Simulation summary

Ru<sub>3</sub>FeNb<sub>4</sub>Sb<sub>4</sub> (P-43m, #215) by GGA-PBEsol → mean linear thermal expansion coefficient at 300 K 6.054 10⁻⁶/K, mean Grüneisen parameter at 300 K 1.626, heat capacity at constant pressure at 300 K 280.6 J/(mol K), entropy at 298.15 K 357.5 J/(mol K)
rock salt caesium chloride (CsCl) (Fm-3m, #225) by GGA-PBE → mean linear thermal expansion coefficient at 300 K 42.40 10⁻⁶/K, mean Grüneisen parameter at 300 K 1.688, heat capacity at constant pressure at 300 K 52.48 J/(mol K), entropy at 298.15 K 108.28 J/(mol K) [measured: CsCl (Pm-3m): linear thermal expansion coefficient = 55.5 10⁻⁶/K (298 to 573 K, thermomechanical analyser), Grüneisen parameter = 1.97 (expansion), standard entropy = 101 J/(mol K) (298 K); CsCl (bcc, Pm-3m): heat capacity = 52.5 J/(mol K) (298 K)]
hexagonal magnesium diboride (MgB2) by GGA-PBEsol → mean linear thermal expansion coefficient at 300 K 8.086 10⁻⁶/K, mean Grüneisen parameter at 300 K 1.259, heat capacity at constant pressure at 300 K 49.20 J/(mol K), entropy at 298.15 K 33.87 J/(mol K) [measured: linear thermal expansion coefficient = 8.3 10⁻⁶/K (298 K, approximate value), heat capacity = 11.43 cal/(mol K) (293 K), standard entropy = 8.6 cal/(mol K) (298 K)]
Zn<sub>3</sub>BeSe<sub>4</sub> (P-43m, #215) by GGA-PBEsol → mean linear thermal expansion coefficient at 300 K 7.336 10⁻⁶/K, mean Grüneisen parameter at 300 K 0.841, heat capacity at constant pressure at 300 K 183.28 J/(mol K), entropy at 298.15 K 259.76 J/(mol K)
Al<sub>4</sub>AsP<sub>3</sub> (P-43m, #215) by PET-OMAD-S (machine-learned potential) → mean linear thermal expansion coefficient at 300 K 2.950 10⁻⁶/K, mean Grüneisen parameter at 300 K 0.419, heat capacity at constant pressure at 300 K 168.96 J/(mol K), entropy at 298.15 K 185.76 J/(mol K)
cubic scandium(III) nitride (ScN) by GGA-PBE → mean linear thermal expansion coefficient at 300 K 8.428 10⁻⁶/K, mean Grüneisen parameter at 300 K 1.826, heat capacity at constant pressure at 300 K 38.74 J/(mol K), entropy at 298.15 K 31.16 J/(mol K) [measured: linear thermal expansion coefficient = 8.4 10⁻⁶/K (face-centred cubic, 293 to 1343 K), heat capacity = 37 J/(mol K), standard entropy = 30 J/(mol K)]
Ti<sub>3</sub>HfB<sub>8</sub> (P6/mmm, #191) by PET-OMAD-S (machine-learned potential) → mean linear thermal expansion coefficient at 300 K 5.939 10⁻⁶/K, mean Grüneisen parameter at 300 K 1.361, heat capacity at constant pressure at 300 K 185.4 J/(mol K), entropy at 298.15 K 130.4 J/(mol K)
CsCl-type MgPd (Pm-3m) by DFT-LDA → mean linear thermal expansion coefficient at 300 K 14.03 10⁻⁶/K, mean Grüneisen parameter at 300 K 1.919, heat capacity at constant pressure at 300 K 47.66 J/(mol K), entropy at 298.15 K 62.92 J/(mol K)
half-Heusler hafnium nickel stannide (HfNiSn) (F-43m, #216) by GGA-PBEsol → mean linear thermal expansion coefficient at 300 K 7.901 10⁻⁶/K, mean Grüneisen parameter at 300 K 1.563, heat capacity at constant pressure at 300 K 71.46 J/(mol K), entropy at 298.15 K 99.00 J/(mol K)
NaCl-type caesium fluoride (CsF) by GGA-PBEsol → mean linear thermal expansion coefficient at 300 K 36.09 10⁻⁶/K, mean Grüneisen parameter at 300 K 1.817, heat capacity at constant pressure at 300 K 51.52 J/(mol K), entropy at 298.15 K 93.40 J/(mol K) [measured: linear thermal expansion coefficient = 31.7 10⁻⁶/K (B1, 303 to 348 K), Grüneisen parameter = 1.49 (expansion), heat capacity = 52 J/(mol K) (298 K), standard entropy = 92.8 J/(mol K) (298.15 K, evaluated compilation)]
hcp Mg (P63/mmc) by GGA-PBEsol → mean linear thermal expansion coefficient at 300 K 23.04 10⁻⁶/K, mean Grüneisen parameter at 300 K 1.498, heat capacity at constant pressure at 300 K 24.49 J/(mol K), entropy at 298.15 K 31.56 J/(mol K) [measured: linear thermal expansion coefficient = 26.1 10⁻⁶/K (polycrystal, extruded), Grüneisen parameter = 1.46 (at normal volume (V/V0 = 1)), heat capacity = 25.4 J/(mol K) (hcp, 298 K), standard entropy = 7.77 cal/(mol K) (298 K, heat capacity integration)]
rock-salt KBr (Fm-3m) by GGA-PBEsol → mean linear thermal expansion coefficient at 300 K 39.63 10⁻⁶/K, entropy at 298.15 K 96.26 J/(mol K) [measured: linear thermal expansion coefficient = 43 10⁻⁶/K (293 to 333 K), standard entropy = 95.9 J/(mol K) (298.15 K, evaluated compilation)]
K<sub>4</sub>SeS (P4/mmm, #123) by DFT-LDA → mean linear thermal expansion coefficient at 300 K 23.22 10⁻⁶/K, mean Grüneisen parameter at 300 K 1.258, heat capacity at constant pressure at 300 K 148.92 J/(mol K), entropy at 298.15 K 243.06 J/(mol K)
In<sub>3</sub>BP<sub>4</sub> (P-43m, #215) by GGA-PBEsol → mean linear thermal expansion coefficient at 300 K 4.931 10⁻⁶/K, mean Grüneisen parameter at 300 K 0.723, heat capacity at constant pressure at 300 K 172.08 J/(mol K), entropy at 298.15 K 218.40 J/(mol K), birefringence (extraordinary less ordinary index) 0.000
common salt (NaCl) by GGA-PBE → mean linear thermal expansion coefficient at 300 K 41.37 10⁻⁶/K, mean Grüneisen parameter at 300 K 1.710, heat capacity at constant pressure at 300 K 51.10 J/(mol K), entropy at 298.15 K 74.30 J/(mol K) [measured: linear thermal expansion coefficient = 40 10⁻⁶/K (300 K), Grüneisen parameter = 1.64 (rock-salt, thermodynamic, from thermal expansion, compressibility and specific heat), heat capacity = 50.5 J/(mol K) (298.15 K, evaluated compilation), standard entropy = 72.5 J/(mol K) (halite, 298 K)]
B<sub>4</sub>As<sub>3</sub>N (P-43m, #215) by PET-OMAD-S (machine-learned potential) → mean linear thermal expansion coefficient at 300 K 4.438 10⁻⁶/K, mean Grüneisen parameter at 300 K 0.958, heat capacity at constant pressure at 300 K 132.72 J/(mol K), entropy at 298.15 K 112.72 J/(mol K)
zinc blende tin monocarbide (SnC) (F-43m, #216) by GGA-PBEsol → mean linear thermal expansion coefficient at 300 K 4.121 10⁻⁶/K, mean Grüneisen parameter at 300 K 0.866, heat capacity at constant pressure at 300 K 37.04 J/(mol K), entropy at 298.15 K 40.32 J/(mol K)
lithium fluoride (LiF) by DFT-LDA → mean linear thermal expansion coefficient at 300 K 27.58 10⁻⁶/K, mean Grüneisen parameter at 300 K 1.649, heat capacity at constant pressure at 300 K 40.90 J/(mol K), entropy at 298.15 K 32.44 J/(mol K) [measured: linear thermal expansion coefficient = 37 10⁻⁶/K (273 to 373 K), Grüneisen parameter = 1.64 (NaCl structure, 298 K, thermodynamic), heat capacity = 41.6 J/(mol K) (298.15 K, evaluated compilation), standard entropy = 35.9 J/(mol K) (cubic, 298 K)]
rock salt calcium monoselenide (CaSe) (Fm-3m, #225) by DFT-LDA → mean linear thermal expansion coefficient at 300 K 13.60 10⁻⁶/K, mean Grüneisen parameter at 300 K 1.450, heat capacity at constant pressure at 300 K 48.18 J/(mol K), entropy at 298.15 K 67.64 J/(mol K) [measured: heat capacity = 11.5 cal/(mol K) (298.15 K), standard entropy = 67 J/(mol K) (B1, 298.15 K)]
luzonite-type Ga<sub>3</sub>InP<sub>4</sub> (P-43m, #215) by GGA-PBEsol → mean linear thermal expansion coefficient at 300 K 5.042 10⁻⁶/K, mean Grüneisen parameter at 300 K 0.700, heat capacity at constant pressure at 300 K 177.04 J/(mol K), entropy at 298.15 K 222.80 J/(mol K)
ilmenite-type magnesium metagermanate (MgGeO3) (R-3, #148) by PET-OMAD-S (machine-learned potential) → mean linear thermal expansion coefficient at 300 K 7.323 10⁻⁶/K, thermal expansion coefficient across the c axis at 300 K 7.522 10⁻⁶/K, thermal expansion coefficient along the c axis at 300 K 6.927 10⁻⁶/K, mean Grüneisen parameter at 300 K 1.231, heat capacity at constant pressure at 300 K 90.75 J/(mol K), entropy at 298.15 K 72.25 J/(mol K) [measured: linear thermal expansion coefficient = 7.77 10⁻⁶/K (333 K, X-ray powder diffraction), linear thermal expansion coefficient = 6.84 10⁻⁶/K (in the basal plane, 315 K, X-ray powder diffraction); MgGeO3 (phase not stated): standard entropy = 70.5 J/(mol K) (298 K)]
Na5Li3Te4 (P-43m) by PET-OMAD-S (machine-learned potential) → mean linear thermal expansion coefficient at 300 K 28.23 10⁻⁶/K, mean Grüneisen parameter at 300 K 1.298, heat capacity at constant pressure at 300 K 295.3 J/(mol K), entropy at 298.15 K 465.5 J/(mol K)
rock-salt BaO (Fm-3m) by GGA-PBEsol → mean linear thermal expansion coefficient at 300 K 15.18 10⁻⁶/K, mean Grüneisen parameter at 300 K 1.886, heat capacity at constant pressure at 300 K 48.28 J/(mol K), entropy at 298.15 K 73.30 J/(mol K) [measured: linear thermal expansion coefficient = 17.8 10⁻⁶/K (mean), Grüneisen parameter = 1.555 (rock salt, 280 K), heat capacity = 47.78 J/(mol K), standard entropy = 70.4 J/(mol K) (298 K)]
K<sub>2</sub>HF (P4/mmm, #123) by GGA-PBE → mean linear thermal expansion coefficient at 300 K 40.07 10⁻⁶/K, mean Grüneisen parameter at 300 K 1.511, heat capacity at constant pressure at 300 K 88.76 J/(mol K), entropy at 298.15 K 121.88 J/(mol K)